Calculated properties

When ordered PtS0.75Se0.75Te0.5 in No. 156 is calculated with r²SCAN+rVV10, the lowest zone-center optical phonon frequency (negative if imaginary) is 15.78 cm⁻¹. We ran DFT (r2SCAN) on an As-for-Te substitution (next to 1 Bi and 5 Sb) in a sheet of BiSb3Se4Te2 (1 in 4) (remark: doubtful) and found that its E_vac − E_F is 5.73 eV. When Cl on O's site in Sr2Al2O5 in Ima2 (site 8c at 0.14 0.05 0.49, in the growth that favours it most) is calculated with r²SCAN with HSE06 band edges, the midgap formation energy is 1.95 eV. We ran DFT (r2SCAN) on O6Sn2Ti in No. 136 and found that its average volume of titanium atoms by Bader partitioning is 6.9 Å³, its average volume of tin atoms by Bader partitioning is 9.8 Å³ and its average volume of oxygen atoms by Bader partitioning is 12.9 Å³. We ran DFT (r2SCAN) on O4Rb2Zn3 in No. 15 and found that its phonon cut-off frequency ν_max is 615 cm⁻¹, its centroid of the phonon DOS is 252 cm⁻¹, its Debye temperature from the first moment of the phonon density of states is 483 K, its largest gap in the vibrational density of states (VDOS) is 0 cm⁻¹, its energy of zero-point lattice vibrations is 46.8 meV atom⁻¹ and its c_v at 298 K is 0.447 J/g·K. We ran r²SCAN+U on Mn2(PO4)(P2O7) in P-1 (remark: without LO-TO splitting) and found that its maximum zone-center phonon frequency (no LO-TO splitting) is 1228 cm⁻¹. When β-NbPt3 is calculated with DFT (r2SCAN), the density of states at the Fermi energy is 0.40 per eV per atom. We ran r²SCAN+U+rVV10 on ordered Cs0.5Na0.5VBr4 in No. 148 and found that its magnetization is 0.12 T. We ran DFT (r2SCAN) on FeRh2Si in No. 63 and found that its ε″ (interband, 0.5 eV) is 36, its ε″ (interband, 0.75 eV) is 27, its ε″ (interband, 1 eV) is 24, its ε″ (interband, 1.25 eV) is 29, its ε″ (interband, 1.5 eV) is 27 and its ε″ (interband, 2 eV) is 22. When the (102) surface of Bi2Cu2O2TeSe in P4mm (ending in Cu over O and Se) is calculated with DFT (r2SCAN), the E_vac − E_F is 3.95 eV. We ran PET-OMat-S (machine-learned potential) on ordered Cd0.4Hg0.4Zn0.2Se in No. 160 (-1.2% biaxial strain in the (10-10) plane) and found that its lowest zone-center optical phonon frequency (negative if imaginary) is 19.31 cm⁻¹. Experimentally, unstrained InS (orthorhombic, Pnnm) has a smallest direct gap of 2.58 eV (single crystal, 10 K, optical absorption). We ran hybrid DFT (HSE06) on InS in Pnnm (-1.6% biaxial strain in the (001) plane) (remark: doubtful: the result may owe much to the strain of another method's geometry) and found that its calculated E_g^dir is 2.462 eV.